Simulation summary

HSE06+D3 run on orthorhombic CaBiO2Cl [Cmcm] finished: computed band gap = 4.59 eV
HSE06 run on orthorhombic Ra2ZnBi2 [Ibam] finished: computed band gap = 0.78 eV
HSE06 run on orthorhombic GeSi3 [Fmm2], +2% uniaxial strain along [100] (remark: doubtful: the step to a band edge, which was taken from another method's bands, may not hold here) finished: computed band gap = 0.58 eV
HSE06@PBE run on PbFI [P4/nmm] finished: computed band gap = 2.62 eV
HSE06 run on orthorhombic LaAuO3 [Pnma] finished: computed band gap = 2.58 eV
r2SCAN0 run on 2H-tin disulfide, +1% biaxial strain in the (0001) plane, other dimensions held finished: computed band gap = 2.87 eV [experimental value: unstrained SnS2 (P-3m1): band gap 2.28 eV (single crystal, XPS and inverse photoemission)]
HSE06 run on 6H-PbI2 [P3m1] finished: computed band gap = 2.94 eV [experimental value: PbI2 (hexagonal, P-3m1): band gap 2.32 eV (298 K)]
PW91 run on cubic ScAl3 (scandium trialuminide) [Pm-3m], on the lattice of RhAl3 finished: computed band gap = 0.00 eV